Computed values

According to PBEsol, the point defect N_O (site 3 of 6) in NbTaO₅ [Pmm2] (N doping level: 10%) has a calculated largest gap near EF of 0.432 eV and a calculated gap between the highest occupied and lowest unoccupied levels of 0.000 eV.

When undoped KBe2BO3F2 (R32) is measured, the optical gap is 8.43 eV (UV absorption edge). At the B3LYP level, a neutral F vacancy in KBe2BO3F2 [R32] (36-atom cell) shows a calculated largest gap near EF of 5.601 eV, a calculated gap between the highest occupied and lowest unoccupied levels of 1.823 eV, a total spin moment ms of the cell of 1 Bohr magnetons and a maximum spin magnetic moment on a single atom of 0.056 Bohr magnetons.

According to PBE0, the neutral point defect Vac_N (site 6 of 8) in GeSi₂N₄ [Pm] (28-atom supercell) (remark: doubtful: the run may have ended in a false, metastable or unconverged electronic or spin state) has a calculated largest gap near EF of 1.531 eV, a calculated gap between the highest occupied and lowest unoccupied levels of 0.000 eV, a total spin moment ms of the cell of 0.250 Bohr magnetons and a maximum spin magnetic moment on a single atom of 0.060 Bohr magnetons.

According to PBE, the neutral point defect Mg_Mn in Mn₃MgLi₂O₈ [R3̄m] (56-atom supercell) has a calculated largest gap near EF of 0.896 eV and a calculated gap between the highest occupied and lowest unoccupied levels of 0.000 eV.

According to PBE, the point defect O_F in FeLi₃F₆ [P3̄1m] (O doping level: 5.56%) has a calculated largest gap near EF of 0.609 eV.

According to revPBE+D3(BJ), the point defect Pb_Sn (site 2 of 3) in SnSiC₂ [P3m1] (substitution level 1/12) has a calculated largest gap near EF of 0.932 eV and a calculated gap between the highest occupied and lowest unoccupied levels of 0.932 eV.

At the HSEsol level, the point defect Bi_S (site 1 of 2) in Mg₂SSe [P3m1] (substitution level 1/8) shows a calculated largest gap near EF of 1.456 eV, a calculated gap between the highest occupied and lowest unoccupied levels of 0.000 eV, a total spin moment ms of the cell of 1 Bohr magnetons and a maximum spin magnetic moment on a single atom of 0.380 Bohr magnetons.

As measured, undoped NaI (Fm-3m) has a band gap of 5.9 eV. At the PBE+D3(BJ) level, a neutral I vacancy in NaI [Fm-3m] (32-atom cell) shows a calculated largest gap near EF of 2.689 eV and a calculated gap between the highest occupied and lowest unoccupied levels of 0.262 eV.

According to LAK, the point defect Sb_S in a sheet of MoS₂ (Sb doping level: 12.5%) has a calculated largest gap near EF of 1.234 eV and a calculated gap between the highest occupied and lowest unoccupied levels of 0.000 eV.

At the HSE03 level, the neutral point defect Hf_Sn in SnHfSe₄ [P3̄m1] (24-atom supercell) shows a calculated largest gap near EF of 0.340 eV and a calculated gap between the highest occupied and lowest unoccupied levels of 0.340 eV.

At the LDA level, antiperovskite Na₃OCl shows a calculated largest gap near EF of 2.161 eV and a calculated gap between the highest occupied and lowest unoccupied levels of 2.161 eV.

At the r2SCAN level, the point defect Cd_Al in Al₂Ga₂SbAs₃ [Fmm2] (substitution level 1/8) shows a calculated largest gap near EF of 0.828 eV and a calculated gap between the highest occupied and lowest unoccupied levels of 0.000 eV.

According to PBEsol0, NbTa₃O₁₀ [Pm] has a calculated largest gap near EF of 5.087 eV and a calculated gap between the highest occupied and lowest unoccupied levels of 5.087 eV.

At the PBE+D3(BJ) level, a neutral Cu interstitial in SiGe5N8 [Pm] (28-atom cell) shows a calculated largest gap near EF of 1.740 eV and a calculated gap between the highest occupied and lowest unoccupied levels of 0.000 eV.

In the lab, undoped TiO2 (anatase, I41/amd) shows a band gap of 3.2 eV. At the LDA level, a neutral O vacancy in TiO2 [P6222] (27-atom cell) shows a calculated largest gap near EF of 2.729 eV and a calculated gap between the highest occupied and lowest unoccupied levels of 0.691 eV.

At the HSE06@PBE level, InGaSe2 [P3m1] shows a calculated largest gap near EF of 0.987 eV and a calculated gap between the highest occupied and lowest unoccupied levels of 0.987 eV.